{"formula": "RbHTe", "sg": "R3m", "xc": "DFT-PBEsol", "net magnetic moment μ [μB per atom]": 0.00}
{"formula": "Ga2GeI2", "sg": "I-4m2", "case": "temperature: 300, bands: hse06, carriers: holes, doping: 19", "xc": "AMSET (r2SCAN's bands fitted to HSE06's, with spin-orbit coupling)", "μp at 300 K from AMSET [cm²/Vs]": 23, "second-best-axis μp at 300 K computed with AMSET [cm²/Vs]": 29, "polar optical phonon (POP) fraction of intrinsic hole scattering at 300 K [%]": 94, "hole POP scattering rate at 300 K (undoped crystal) [per ps]": 84.4, "hole mobility at p = 10¹⁹ cm⁻³ and 300 K (AMSET) [cm²/Vs]": 32, "hole conductivity σp from AMSET (10¹⁹ holes/cm³, 300 K) [S/cm]": 51}
{"formula": "MgIrSb", "sg": "F-43m", "xc": "r2SCAN with the coupling to phonons", "r2SCAN Sommerfeld coefficient [mJ/(mol K²)]": 6.34}
{"formula": "Li2PbMgP2O8", "sg": "P-3", "xc": "DFT-PBE", "remark": "doubtful", "electron effective mass [m_e]": 0.73}
{"formula": "Sc2RhH2", "sg": "I4/mmm", "xc": "r2SCAN+rVV10", "width of the hyperbolic energy window [eV]": 0.00, "C*": 13, "L* value": 65, "a*": 12, "b*": -4, "minimum plasma frequency over polarization directions [eV]": 3.84}
{"formula": "rock-salt CdO", "case": "-1.5% biaxial strain in the (111) plane", "xc": "PBE+D3(BJ)", "lowest q = 0 optical phonon frequency ν_opt (minus sign if imaginary) [1/cm]": 258.1}
{"formula": "U3O8", "sg": "Cmmm", "xc": "r2SCAN+U", "shear modulus μ [GPa]": 64, "Young's modulus [GPa]": 173, "expt.": "U3O8 (Amm2): Young's modulus 172.2 GPa (293 K)"}
{"formula": "Au2InSn3", "sg": "Pn-3m", "xc": "DFT-r2SCAN", "crystal density [g/cm3]": 9.62, "cohesive energy (E_coh) [eV per atom]": 3.28, "N(EF) [per eV per atom]": 0.38}
{"formula": "IrAl3", "sg": "P63/mmc", "xc": "optB88-vdW", "N(E) within ~0.2 eV of EF [states/eV per atom]": 0.233}
{"formula": "Cu5AuSi", "sg": "R-3m", "xc": "DFT-r2SCAN", "shear modulus μ [GPa]": 35, "Young's modulus [GPa]": 97}
{"formula": "K2NiP2", "sg": "Cmcm", "xc": "r2SCAN+rVV10", "remark": "without LO-TO splitting", "highest optical phonon frequency at Γ [1/cm]": 503}
{"formula": "KBO2", "sg": "R-3c", "xc": "r2SCAN+rVV10", "crystal density [g/cm3]": 2.47, "formation energy with respect to competing phases [meV atom⁻¹]": -44, "cohesive energy (E_coh) [eV per atom]": 5.73, "expt.": "density 2.3 g/cm³ (298 K)"}
{"formula": "KIr2Si2", "sg": "I4/mmm", "xc": "DFT-r2SCAN", "crystal density [g/cm3]": 8.60, "cohesive energy (E_coh) [eV per atom]": 5.44, "N(EF) [per eV per atom]": 0.40}
{"formula": "NiFe2O4", "sg": "Pmma", "xc": "r2SCAN+U", "crystal density [g/cm3]": 5.23, "formation energy with respect to competing phases [meV atom⁻¹]": 59, "expt.": "NiFe2O4 (spinel, Fd-3m): density 5.38 g/cm³ (298 K)"}
{"formula": "NaScO2", "sg": "P63/mmc", "xc": "DFT-r2SCAN", "calculated electronic band gap [eV]": 4.52}
{"formula": "Be2Nb2O5", "sg": "R3m", "xc": "DFT-r2SCAN", "enthalpy of formation [eV per atom]": -2.39}
{"formula": "KNa2Sb", "sg": "Fm-3m", "case": "at 6 GPa", "xc": "PET-MAD-S 1.6 (machine-learned potential)", "average lattice thermal conductivity at 300 K [W m-1 K-1]": 4.962, "direction-averaged lattice contribution to the thermal conductivity at 300 K with every element isotopically pure [W m-1 K-1]": 4.989}
{"formula": "MoOCl", "sg": "P21/m", "xc": "r2SCAN+rVV10", "crystal density [g/cm3]": 5.00, "cohesive energy (E_coh) [eV per atom]": 4.72}
{"formula": "Si(PO4)(OH)", "sg": "C2/c", "xc": "r2SCAN+rVV10", "volume [Å³/atom]": 9.0}
{"formula": "AgCdVO4", "sg": "I-4", "xc": "DFT-r2SCAN", "volume [Å³/atom]": 16.9, "expt.": "AgCdVO4 (Pnma): volume 13.29 Å³/atom (diffraction)"}
{"formula": "CuInO2", "sg": "R-3m", "case": "on the lattice of CuRhO2", "xc": "DFT-PBEsol", "calculated electronic band gap [eV]": 0.94}
{"formula": "BaSrTi2O6", "sg": "Pm", "case": "neutral vacant O site (site 1 of 4), 30-atom cell", "xc": "DFT-PBE", "remark": "doubtful", "net μ_spin per cell [Bohr magnetons]": 0.190, "largest atomic spin magnetic moment [Bohr magnetons]": 0.147}
{"formula": "CuAlO2 doped to 10^19.85 cm⁻³ with magnesium and prepared at a growth temperature of 1100 °C, a copper share of 0 and an anion share of 1", "xc": "VASP (PBEsol)", "acceptor level measured from the valence-band edge [eV]": 0.541}
{"formula": "LiSr2PdH5", "sg": "Pmmm", "xc": "DFT-r2SCAN", "crystal density [g/cm3]": 4.33, "formation energy with respect to competing phases [meV atom⁻¹]": 37, "cohesive energy (E_coh) [eV per atom]": 2.90, "N(EF) [per eV per atom]": 0.21}
{"formula": "VO(OH)2", "sg": "Amm2", "xc": "r2SCAN+D4", "volume [Å³/atom]": 8.3}
{"formula": "KVMoO6", "sg": "P-1", "xc": "r2SCAN+rVV10", "shear modulus μ [GPa]": 21, "Young's modulus [GPa]": 53}
{"formula": "CaMn2PtO6", "sg": "Cmmm", "xc": "r2SCAN+U", "formation energy with respect to competing phases [meV atom⁻¹]": 22, "N(EF) [per eV per atom]": 0.18}
{"formula": "Rb2LiInI6", "sg": "Fm-3m", "xc": "r2SCAN+rVV10", "calculated electronic band gap [eV]": 0.84}
{"formula": "La2ZnNiO6", "sg": "R-3", "xc": "DFT-r2SCAN", "remark": "without LO-TO splitting", "highest optical phonon frequency at Γ [1/cm]": 659}
{"formula": "CrZrF6", "sg": "P-1", "xc": "r2SCAN+U", "shear modulus μ [GPa]": 14.1, "Young's modulus [GPa]": 26}
{"formula": "ordered BiI0.5Br0.5", "sg": "C2/m", "case": "temperature: 600, bands: hse06, doping: 20", "xc": "Boltzmann transport at a constant relaxation time (r2SCAN's bands fitted to HSE06's, with spin-orbit coupling)", "S (n-type, 10²⁰ cm⁻³, 600 K, constant τ) [μV/K]": -78, "conductivity effective mass at an electron concentration of 10²⁰ cm⁻³ and 600 K [m_e]": 0.26, "n-type Fermi surface complexity factor Nv*K* at 10²⁰ cm⁻³ and 600 K": 1.3, "power factor S²σ at optimal electron doping at 600 K for a relaxation time of 10 fs [μW/(cm K²)]": 7.3, "maximum n-type power factor along the best axis at 600 K (τ = 10 fs) [μW/(cm K²)]": 17.0, "ratio of the maximum n-type power factor along the best axis to the worst-axis power factor at the same carrier concentration and 600 K": 12.6}
{"formula": "LiCo2P", "sg": "Fm-3m", "xc": "DFT-PBE", "crystal density [g/cm3]": 6.68, "formation energy with respect to competing phases [meV atom⁻¹]": 81, "cohesive energy (E_coh) [eV per atom]": 4.25, "N(EF) [per eV per atom]": 0.47}